First ionization potential
- iodine: 10.45 eV
- platinum: 8.96 eV
- barium: 5.21 eV
- nitrogen: 14.53 eV
- vanadium: 6.75 eV
- neptunium: 6.27 eV